DFT results

DFT-PBEsol gives a neutral Zr-on-Hf antisite in HfZrN2 [P-6m2] (under -1.2% of biaxial strain in the (0001) plane, 36-atom cell) an average outward breathing displacement of the defect's nearest neighbours of 0.021 Å and a greatest distance moved by any host atom of 0.021 Å.
DFT-PBEsol gives LaLuO<sub>3</sub> [P-3m1] a Voigt–Reuss–Hill shear modulus of 38.31 GPa, a Young's modulus E in the Hill approximation of 105.5 GPa, a C11 of 222.7 GPa, a C12 of 158.2 GPa and a C13 of 108.9 GPa.
DFT-PBEsol gives wurtzite InN a formation energy per atom of 0.0 eV atom⁻¹. Experimentally, it has a formation enthalpy of -4.2 kcal/mol (298 K).
DFT-r2SCAN predicts that Sr<sub>2</sub>AlH<sub>4</sub>I<sub>3</sub> [P2<sub>1</sub>] has an atomic volume of 28 A^3/atom.
DFT-PBEsol gives FrUTaO<sub>6</sub> [P2<sub>1</sub>/m] a calculated band gap E<sub>g</sub> of 1.8 eV.
DFT-r2SCAN predicts that KTiSbO<sub>5</sub> [Cc] has a net magnetization of 0.0 μB/atom.
DFT-PBE predicts that ZnTa5B2 [No. 140] has a formation energy per atom of -0.4 eV atom⁻¹.
a learned potential, quasi-harmonic to first order, on a structure that the potential relaxed and DFT didn't predicts that Hg3In4 [I-43d] has a direction-averaged linear CTE at 300 K (MLIP) of 28.5 ppm/°C, a Grüneisen γ (300 K, ML potential) of 2.28, an α<sub>V</sub> K<sub>T</sub> (300 K, ML potential) of 3.75 MPa/K, a MLIP-predicted coefficient of thermal expansion α<sub>a</sub> at 300 K of 28.5 ppm/°C, an α<sub>b</sub> (300 K, MLIP) of 28.5 ppm/°C and a linear thermal expansion coefficient α<sub>c</sub> at 300 K calculated with a machine learning interatomic potential of 28.5 ppm/°C.
PET-OMAD-S (machine-learned potential) gives VZrTi<sub>2</sub>N<sub>2</sub> [Amm2] an atomic volume of 12 A^3/atom.
DFT-PBEsol gives LiI [Fm-3m] a Voigt–Reuss–Hill shear modulus of 15.01 GPa, a Young's modulus E in the Hill approximation of 36.89 GPa, a C11 of 42.63 GPa, a C12 of 12.71 GPa, a C44 of 15.04 GPa and a highest zone-center phonon frequency of the computed cell of 171.8 cm⁻¹. In experiments on it, the shear modulus is 10.89 GPa (NaCl structure, polycrystal, 298 K, Voigt-Reuss-Hill average of single-crystal constants, from single-crystal elastic constants), the Young's modulus is 27.45 GPa (NaCl structure, polycrystal, 298 K, Voigt-Reuss-Hill average of single-crystal constants, from single-crystal elastic constants), the C11 is 28.5 GPa (300 K), the C12 is 14.21 GPa (NaCl structure, single crystal, 298 K, adiabatic, ultrasonic) and the C44 is 13.5 GPa (300 K).
DFT-HSE06 predicts that Cs<sub>2</sub>MgF<sub>4</sub> [I4/mmm] has a calculated direct band gap of 8.59 eV.
WC predicts that Mo3Au [Fm-3m] (remark: doubtful: it includes the strain energy of another functional's geometry) has a mixing energy relative to Mo and Au in the Im-3m structure of 402.3 meV/atom.
vdW-DF-cx predicts that an isolated sheet of 2H-TaS<sub>2</sub> [P6<sub>3</sub>/mmc] (3 ML) has an energy of cleavage of 0.5 J/m².
DFT-PBEsol predicts that ordered Mg<sub>0.75</sub>Zn<sub>0.25</sub>O [Pm-3m] (at 15 GPa) (remark: without LO-TO splitting) has a highest Γ-point phonon frequency of 576 cm⁻¹.
DFT-r2SCAN gives TmNiSn [Pnma] a density of 9.85 g/cc, an energy relative to the most stable decomposition products of -45 meV/atom and a N(E<sub>F</sub>) of 0.48 per eV per atom.
DFT-PBEsol predicts that Li<sub>8</sub>Te<sub>3</sub>O [Pm-3m] has a density of 3.468 g/cc, a ⟨d<sub>NN</sub>⟩ of 2.395 Å, a unit cell dimension a of 6.014 Å, an O–neighbour distance averaged over the 8 closest atoms of 2.284 Å and a Te–neighbour distance averaged over the 8 closest atoms of 2.728 Å.
DFT-PBE predicts that TiSi<sub>3</sub>O<sub>8</sub> [C2] (remark: doubtful) has an orientationally averaged effective hole mass (harmonic average) of 2.397 m_0.
DFT-PBE predicts that B2 ScAu has a B<sub>0</sub> of 105 GPa.
DFT-PBE gives Mg3PSb [P3m1] a calculated E<sub>g</sub>^dir of 0.770 eV.
DFT-r2SCAN predicts that Cs<sub>2</sub>AlF<sub>7</sub> [Cmmm] has a net magnetization of 0.0 μB/atom.
rigid-ion Morse (force field) gives MgZnO2 [R3m] (+2.25% uniaxial strain along [11-20], other dimensions held) an energy relative to the unstrained structure of 3.704 meV/atom and a uniaxial stress (+ tensile, − compressive) of 4.366 GPa.
DFT-PBEsol gives PbSiO<sub>4</sub> [I4<sub>1</sub>md] a highest zone-center phonon frequency of the computed cell of 792.6 cm⁻¹.
GW (G0W0 from PBE) predicts that HfTiZr<sub>2</sub>O<sub>8</sub> [I-42m] ((001) plane strained biaxially by +0.75%) has a calculated E<sub>g</sub>^dir of 5.422 eV.
DFT-r2SCAN predicts that YPdPt2 [P4/mmm] has a formation energy per atom of -1.0 eV atom⁻¹.